Calculations on a (100)-oriented α-cristobalite GeO₂ surface (space group P4₁2₁2) (d_slab = 7.5 Å) with PBE0@PBE yield a calculated minimum direct energy gap of 5.372 eV. In the lab, bulk GeO2 (rutile, P42/mnm) shows an optical gap of 5.35 eV (direct-allowed transition).
Calculations on ordered AlTe₀.₅Se₀.₅ (space group R3m) with HSE06 yield a calculated minimum direct energy gap of 2.060 eV.
Calculations on KYS₂ (space group R-3m) with PBEsol yield a calculated minimum direct energy gap of 2.877 eV.
With HSEsol, we obtain for ordered AlP₀.₅As₀.₅ (space group R3m) a calculated minimum direct energy gap of 2.848 eV.
With mBJ, we obtain for AlBN₂ (space group P-4m2) (+4.5% (001) biaxial strain, out-of-plane dimension fixed) a calculated minimum direct energy gap of 4.323 eV.
With HSE06, we obtain for In₂GaN₃ (space group P-3m1) (constrained to the Sc₂GaN₃ lattice) a calculated minimum direct energy gap of 2.690 eV.
Calculations on cubic Li₂S ((110) plane strained biaxially by +3%) with HSE06@PBE yield a calculated minimum direct energy gap of 5.017 eV.
With GW (G0W0@PBE), we obtain for cubic InP (space group F-43m) (at 6 GPa) a calculated minimum direct energy gap of 1.758 eV. As measured, InP (F-43m) at ambient pressure has a band gap of 1.34 eV (298 K).
With HSE06@PBE, we obtain for Ta₂O₅ (space group Pmmn) ((001) plane strained biaxially by +1%) a calculated minimum direct energy gap of 4.494 eV. Experiment gives unstrained Ta2O5 (Amm2) a band gap of 4.0 eV (powder, diffuse reflectance).
Calculations on zincblende AlP (space group F-43m) (-4.5% (001) biaxial strain, out-of-plane dimension fixed) with HSE06 yield a calculated minimum direct energy gap of 4.569 eV. Experimentally, unstrained AlP (zincblende, F-43m) has a smallest direct gap of 3.63 eV (4 K, optical).
Calculations on Ca3NSb (space group Pm-3m) (+1.2% uniaxial strain along [001]) with HSE06 yield a calculated minimum direct energy gap of 1.093 eV.
With PBE+D3(BJ), we obtain for CdIn2Se4 (space group I-42m) (at 1.5 GPa) a calculated minimum direct energy gap of 0.730 eV. In experiments on CdIn2Se4 (P-42m) at ambient pressure, the smallest direct gap is 1.72 eV (photocurrent spectral response in a photoelectrochemical cell).
With GW (G0W0@PBE), we obtain for hexagonal Na3P (space group P63/mmc) a calculated minimum direct energy gap of 1.012 eV.
Calculations on CdHgSeTe (space group R3m) with r2SCAN (remark: doubtful: the gap is so narrow that the bands may be crossed or inverted) yield a calculated minimum direct energy gap of 0.022 eV.
Calculations on Li₃Sb (space group Fm-3m) (-0.5% axial strain in the [111] direction) with HSE06@PBE yield a calculated minimum direct energy gap of 3.053 eV. Measurements on Li3Sb (Fm-3m) find a smallest direct gap of 3.1 eV (film, optical).
Calculations on ordered Si₀.₅Ge₀.₅ (space group Pmma) ([001] axis strained by -2.4%, remaining dimensions unchanged) with LDA yield a calculated minimum direct energy gap of 0.414 eV.
Calculations on SnO (space group Pmn21) with GLLB-SC yield a calculated minimum direct energy gap of 3.110 eV. In the lab, SnO (P4/nmm) shows a smallest direct gap of 2.5 eV.
Calculations on ordered AlP₀.₅Sb₀.₅ (space group P-4m2) with GW (G0W0@PBEsol) yield a calculated minimum direct energy gap of 1.175 eV.
With HSE06@PBE, we obtain for ordered In₀.₅Ga₀.₅N (space group P3m1) ((0001) plane strained biaxially by -1.2%) a calculated minimum direct energy gap of 1.374 eV. In the lab, In0.5Ga0.5N (alloy, wurtzite, P63mc) shows a band gap of 1.75 eV (film, 295 K, optical absorption).
With GW (G0W0@PBE), we obtain for SnO₂ (space group P4₂/nmc) a calculated minimum direct energy gap of 1.489 eV. When SnO2 (P42/mnm) is measured, the band gap is 3.6 eV (n-type).
With r2SCAN+D4, we obtain for a 2D sheet of Bi₂AsSb₃Se₄Te₅ a calculated minimum direct energy gap of 0.922 eV.
Calculations on PtS (space group P42/mmc) (at 12 GPa) with PBEsol+SOC yield a calculated minimum direct energy gap of 0.521 eV. Experiment gives PtS (P42/mmc) at ambient pressure an optical gap of 0.8 eV (298 K).
Calculations on a 2D sheet of ZrSn₂S₆ (isotropic in-plane strain of +0.5%) with PBEsol yield a calculated minimum direct energy gap of 1.234 eV.
With PBEsol, we obtain for BaAlSiH (space group P3m1) ([0001] axis strained by -2.4%, remaining dimensions unchanged) a calculated minimum direct energy gap of 1.168 eV.